First-principles data

With r2SCAN+rVV10, we obtain for triclinic V2SiSe5 (P-1) (remark: the magnetic order is undecided) a largest atomic moment of 2.04 μB and a size of the spin polarisation at Fermi level of 100 %. Calculations on tetragonal Cr3S4 (I41/amd) with r2SCAN+U yield a largest atomic moment of 3.34 μB, a magnetisation of 0.92 T, a size of the spin polarisation at Fermi level of 100 % and a lead of parallel spins over the best other order of 43 meV per magnetic atom. Experiment gives Cr3S4 (monoclinic, C2/m) an ordered moment of 2.3 μB (for Cr, neutron diffraction). Calculations on FeZrF6 (R-3) with r2SCAN yield a largest atomic moment of 3.45 μB, a magnetisation of 0.00 T and a lead of parallel spins over the best other order of -2 meV per magnetic atom. Calculations on stannite Cu2FeSnS4 with r2SCAN yield a largest atomic moment of 3.23 μB, a magnetisation of 0.00 T and a lead of parallel spins over the best other order of -18 meV per magnetic atom. Calculations on trigonal Fe2Ga3 (P-3m1) with r2SCAN (remark: the magnetic order is undecided) yield a largest atomic moment of 2.44 μB, a magnetisation of 0.00 T, a size of the spin polarisation at Fermi level of 0.00 % and a lead of parallel spins over the best other order of -2 meV per magnetic atom. Calculations on monoclinic Ga4Ru3O12 (P21/c) with r2SCAN yield a largest atomic moment of 0.91 μB, a magnetisation of 0.00 T and a size of the spin polarisation at Fermi level of 0.00 %. Calculations on tetragonal WMo4Fe (P4/mmm) with r2SCAN yield a largest atomic moment of 2.69 μB, a magnetisation of 0.00 T, a size of the spin polarisation at Fermi level of 0.00 % and a lead of parallel spins over the best other order of -8 meV per magnetic atom. With r2SCAN+rVV10, we obtain for Pt2CrO7 (P21/c) (remark: the magnetic order is undecided) a largest atomic moment of 1.88 μB, a magnetisation of 0.11 T, a size of the spin polarisation at Fermi level of 100 % and a lead of parallel spins over the best other order of 1 meV per magnetic atom. With r2SCAN+U+rVV10, we obtain for orthorhombic PbMnZrO5 (Pbam) a largest atomic moment of 2.61 μB, a magnetisation of 0.00 T and a lead of parallel spins over the best other order of -6 meV per magnetic atom. With r2SCAN, we obtain for tetragonal WNiRu (P4/nmm) a largest atomic moment of 0.64 μB, a magnetisation of 0.00 T, a size of the spin polarisation at Fermi level of 0.00 % and a lead of parallel spins over the best other order of -6 meV per magnetic atom. With HSE06, we obtain for cubic ZnMo2O4 (Fd-3m) a largest atomic moment of 1.58 μB and a magnetisation of 0.00 T. Calculations on cubic Sr4ScV3O12 (Im-3m) with r2SCAN (remark: the magnetic order is undecided) yield a largest atomic moment of 0.58 μB, a magnetisation of 0.00 T, a size of the spin polarisation at Fermi level of 0.00 % and a lead of parallel spins over the best other order of -3 meV per magnetic atom. Calculations on Fe5Ga2Si (P4/mmm) with r2SCAN yield a largest atomic moment of 2.84 μB, a magnetisation of 1.40 T, a size of the spin polarisation at Fermi level of 49 % and a lead of parallel spins over the best other order of 9 meV per magnetic atom. Calculations on tetragonal ZrMnFe (P-4m2) with r2SCAN yield a largest atomic moment of 2.90 μB, a magnetisation of 0.00 T, a size of the spin polarisation at Fermi level of 0.00 % and a lead of parallel spins over the best other order of -36 meV per magnetic atom. Calculations on monoclinic BaY3InSi2 (P21/c) with r2SCAN yield a largest atomic moment of 0.11 μB, a magnetisation of 0.04 T, a size of the spin polarisation at Fermi level of 30 % and a lead of parallel spins over the best other order of 9 meV per magnetic atom. With r2SCAN, we obtain for hexagonal Y3Co8Sn4 (P63mc) (remark: the magnetic order is undecided) a largest atomic moment of 1.98 μB, a magnetisation of 0.00 T and a size of the spin polarisation at Fermi level of 0.00 %. In the lab, it shows a saturation moment per atom of 0.1693 μB (polycrystal, 2 K, isothermal magnetisation). Calculations on orthorhombic Bi2CoO4 (Fddd) with r2SCAN yield a largest atomic moment of 2.39 μB, a magnetisation of 0.00 T and a lead of parallel spins over the best other order of -7 meV per magnetic atom. With r2SCAN+U, we obtain for orthorhombic Ti2RuO6 (Pmn21) a largest atomic moment of 0.91 μB and a magnetisation of 0.00 T. With r2SCAN, we obtain for monoclinic Sr2Mo2O5 (C2/c) a largest atomic moment of 0.66 μB, a magnetisation of 0.00 T and a lead of parallel spins over the best other order of -14 meV per magnetic atom. Calculations on monoclinic Ni3(HNO3)2(NO3)6 (P21/c) with r2SCAN+U+rVV10 (remark: the magnetic order is undecided) yield a largest atomic moment of 1.72 μB, a magnetisation of 0.17 T and a lead of parallel spins over the best other order of 0.0 meV per magnetic atom. Calculations on monoclinic Mg2ZrCr (P21/m) with r2SCAN yield a largest atomic moment of 3.15 μB, a magnetisation of 0.00 T, a size of the spin polarisation at Fermi level of 0.00 % and a lead of parallel spins over the best other order of -98 meV per magnetic atom. Calculations on Ta2V4O9 (P3c1) with r2SCAN+U yield a largest atomic moment of 2.11 μB, a magnetisation of 0.00 T and a lead of parallel spins over the best other order of -152 meV per magnetic atom. Calculations on tetragonal FeAlB2As4O16 (I-4) with r2SCAN+U (remark: the magnetic order is undecided) yield a largest atomic moment of 3.83 μB, a magnetisation of 0.18 T and a lead of parallel spins over the best other order of -0.1 meV per magnetic atom. Calculations on monoclinic Mn2HgSn (C2/m) with r2SCAN+rVV10 yield a largest atomic moment of 4.11 μB, a magnetisation of 0.00 T, a size of the spin polarisation at Fermi level of 0.00 % and a lead of parallel spins over the best other order of -78 meV per magnetic atom.